{"formula": "scheelite-type potassium tetraoxotechnetate(VII)", "case": "vacancy on the O sublattice (VO)", "xc": "DD-RSH-CAM", "remark": "further charges may be stable", "transition level above valence band (+2/+1) [eV]": 2.84, "transition level below conduction band (+2/+1) [eV]": 4.27, "transition level above valence band (+1/0) [eV]": 4.24, "transition level below conduction band (+1/0) [eV]": 2.88}
{"formula": "Ta2WS6", "sg": "C2/m", "xc": "r²SCAN+rVV10", "elastic constant (C46) [GPa]": 16.8}
{"formula": "palladium aluminum antimonide (Pd₅AlSb)", "sg": "P4/mmm, no. 123", "xc": "r²SCAN", "mean interband ε2 from 800 to 2500 nm": 51}
{"formula": "iridium copper carbide (IrCuC₄)", "sg": "Cmmm, no. 65", "xc": "GGA-PBEsol", "volume [Å³ per atom]": 10.6}
{"formula": "Heusler TaCo₂Al", "xc": "BEEF-vdW", "lowest optical phonon at the zone centre (negative if imaginary) [cm⁻¹]": 194.7}
{"formula": "calcium tin chloride (CaSnCl₆)", "sg": "R-3, no. 148", "xc": "PET-OMat-S (machine-learned potential)", "volume [Å³ per atom]": 28.0}
{"formula": "Hf-Pt-Ga compound HfPtGa₂", "sg": "Cmcm, no. 63", "xc": "SCAN", "remark": "doubtful: it includes the strain energy of another functional's geometry", "formation energy [eV per atom]": -0.88}
{"formula": "lanthanum magnesium palladium silicide (La₂MgPd₃Si₄)", "sg": "P-4m2, no. 115", "xc": "r²SCAN", "electrons per atom (filled shells, Si 3p)": 3.0, "band centre from the Fermi level (filled shells, Si 3p) [eV]": -2.91}
{"formula": "magnesium telluride", "sg": "Fm-3m, no. 225", "xc": "PET-OMAD-S+D3(BJ) (machine-learned potential)", "mean lattice thermal conductivity at 300 K [W/(m K)]": 7.461, "mean lattice thermal conductivity at 300 K with a single isotope of each element [W/(m K)]": 7.709}
{"formula": "hexagonal MnCoGe", "sg": "P6₃/mmc, no. 194", "xc": "r²SCAN", "density of states within about 0.4 eV of the Fermi level [states/eV per atom]": 0.461, "spin polarisation near the Fermi level [%]": -9.56, "largest spin moment on one atom [μB]": 3.656, "measured": "ordered moment = 2.4 μB (hexagonal Ni2In-type, for Mn, NMR)"}
{"formula": "CaCuBN", "sg": "P4/nmm, no. 129", "xc": "r²SCAN", "resistivity times mean free path along worst axis [×10⁻¹⁶ Ω m²]": 55.8}
{"formula": "lithium barium ruthenium oxide (LiBaRu₂O₈)", "sg": "C2/m, no. 12", "xc": "r²SCAN", "magnetisation [T]": 0.19, "spin polarisation at Fermi level [%]": 100}
{"formula": "PbZrO4", "sg": "I41md", "xc": "r²SCAN shifted to the HSE06 gap", "calculated onset above band gap [eV]": 0.63, "onset of direct absorption at 10 per μm [eV]": 3.69, "direct absorption at 589 nm [per μm]": 0.00, "efficiency of an ideal solar cell 0.5 μm thick by direct absorption [%]": 4.4}
{"formula": "AgIn2SbTe2", "sg": "Cmc21", "case": "Sb on Te's site", "xc": "DD-RSH-CAM", "transition level above valence band (0/-1) [eV]": 0.07, "transition level below conduction band (0/-1) [eV]": 0.48}
{"formula": "Zr-Cr-Ag compound Zr₂CrAg", "sg": "P4/nmm, no. 129", "xc": "r²SCAN", "formation energy [eV per atom]": -0.04}
{"formula": "γ-titanium monohydride", "sg": "P4₂/mmc, no. 131", "xc": "r²SCAN", "electrons per atom (filled shells, Ti 3d)": 3.0, "band centre from the Fermi level (filled shells, Ti 3d) [eV]": -1.72, "electrons per atom (filled shells, H 1s)": 1.2, "band centre from the Fermi level (filled shells, H 1s) [eV]": -6.35}